[DFT-r2SCAN] Na2AcTcN4 [Pmn21]: r2SCAN gap without the coupling = 2.34 eV
[DFT-r2SCAN] tetragonal BiTlRb2O4 [I-4]: r2SCAN gap without the coupling = 1.22 eV
[DFT-r2SCAN] tetragonal Ca5Sb3F [I4/mcm]: r2SCAN gap without the coupling = 0.81 eV
[DFT-r2SCAN] orthorhombic Ga4CaSrO8 [Imm2]: r2SCAN gap without the coupling = 3.67 eV
[DFT-r2SCAN] hexagonal Hg2NaO2Cl [P6_222]: r2SCAN gap without the coupling = 2.47 eV
[DFT-r2SCAN] trigonal PtK2C2 [P-3m1]: r2SCAN gap without the coupling = 1.08 eV
[DFT-r2SCAN] KMg4Bi3 [P4/mmm]: r2SCAN gap without the coupling = 0.70 eV
[DFT-r2SCAN] rhombohedral SnCa2Br6 [R-3m]: r2SCAN gap without the coupling = 2.59 eV
[DFT-r2SCAN] monoclinic C18H18O4S2 [C2]: r2SCAN gap without the coupling = 2.67 eV
[DFT-r2SCAN] monoclinic Ag2MgSe2O6 [C2/m]: r2SCAN gap without the coupling = 2.65 eV
[DFT-r2SCAN] cubic TaInSr2O6 [Fm-3m]: r2SCAN gap without the coupling = 4.90 eV [observed: TaInSr2O6 (P21/c): band gap 3.84 eV (powder, diffuse reflectance)]
[DFT-r2SCAN] tetragonal Ag5LaF8 [I-4m2]: r2SCAN gap without the coupling = 1.29 eV